Laboratory data

- Yb3Fe5O12 (garnet, Ia-3d, 160 atoms per cell, 298 K): unit cell volume (measured) 1857 Å³
- C7H5I2O2Re (C2/m, 68 atoms per cell, 293 K, diffraction): unit cell volume (measured) 1082 Å³
- Rb2UF6 (Cmcm, 36 atoms per cell, diffraction): unit cell volume (measured) 637.2 Å³
- Zr2Se (Pnnm, Z = 12, diffraction): unit cell volume (measured) 719.1 Å³
- FeSnH12O6F6 (R-3, hexagonal axes, Z = 3, diffraction): unit cell volume (measured) 845 Å³
- TlFe2Se2 (I4/mmm, 10 atoms per cell): unit cell volume (measured) 211.8 Å³
- NbTe4 (P4/mcc, 10 atoms per cell, subcell of incommensurately modulated structure): unit cell volume (measured) 288.8 Å³
- AsI3 (trigonal, D0_5 type, R-3, hexagonal axes, 24 atoms per cell): unit cell volume (measured) 956.3 Å³
- HfN (Fm-3m, 8 atoms per cell, diffraction): unit cell volume (measured) 92.22 Å³
- Cu (fcc, Fm-3m, 4 atoms per cell, 300 K): unit cell volume (measured) 47.44 Å³
- Ba3NiNb2O9 (1:2 ordered hexagonal perovskite, P-3m1, 15 atoms per cell): unit cell volume (measured) 202.7 Å³
- H6C5N3ClO (Pnma, 64 atoms per cell, 293 K, diffraction): unit cell volume (measured) 689.3 Å³